Calculated properties

Calculations on Co$_7$Si$_6$Ti$_4$ (Im$\bar{3}$m) (temperature: 300) with self-consistent phonons (a learned potential corrected by r²SCAN, on DFT's structure as the potential relaxed it when warm) yield a SCPH phonon entropy S$_{ph}$(300 K) from an ML potential with an r²SCAN correction of 372 J/(mol K), a dynamical stabilization temperature (SCPH, r2SCAN-corrected potential) of 0.0 K and a σ^A (300 K, SCPH, r2SCAN-corrected MLIP, no zero-point motion) of 0.14. Calculations on GeIrSe (Pbca) with self-consistent phonons (a learned potential corrected by r²SCAN+rVV10, on DFT's structure as the potential relaxed it when warm) yield a SCPH phonon entropy S$_{ph}$(300 K) from an ML potential with an r²SCAN correction of 90.3 J/(mol K), a SCPH lattice vibrational free energy at 300 K (r2SCAN-corrected machine-learned force field) of -10.4 meV per atom, a SCPH volume V at T = 300 K with an interatomic potential corrected to the r2SCAN level of 17.83 A^3/atom and an anharmonicity measure σ at 300 K from SCPH with an r2SCAN+rVV10-corrected potential of 0.14. Calculations on Ag$_2$GaInS$_4$ (I$\bar{4}$) with self-consistent phonons (a learned potential corrected by r²SCAN, on DFT's structure as the potential relaxed it when warm) yield a SCPH phonon entropy S$_{ph}$(300 K) from an ML potential with an r²SCAN correction of 287.2 J/(mol K), a SCPH lattice vibrational free energy at 300 K (r2SCAN-corrected machine-learned force field) of -27.8 meV per atom, a SCPH volume V at T = 300 K with an interatomic potential corrected to the r2SCAN level of 23.22 A^3/atom and a degree of anharmonicity at 300 K (SCPH, machine-learned potential corrected to r2SCAN) of 0.281. When KNbS2 (P63/mmc) is measured, the volume is 19.65 Å³/atom (diffraction). Calculations on KNbS$_2$ (R3m) with self-consistent phonons (a learned potential corrected by r²SCAN, on DFT's structure as the potential relaxed it when warm) yield a SCPH phonon entropy S$_{ph}$(300 K) from an ML potential with an r²SCAN correction of 104.0 J/(mol K), a SCPH lattice vibrational free energy at 300 K (r2SCAN-corrected machine-learned force field) of 5.2 meV per atom, a SCPH volume V at T = 300 K with an interatomic potential corrected to the r2SCAN level of 20.36 A^3/atom and a degree of anharmonicity at 300 K (SCPH, machine-learned potential corrected to r2SCAN) of 0.16.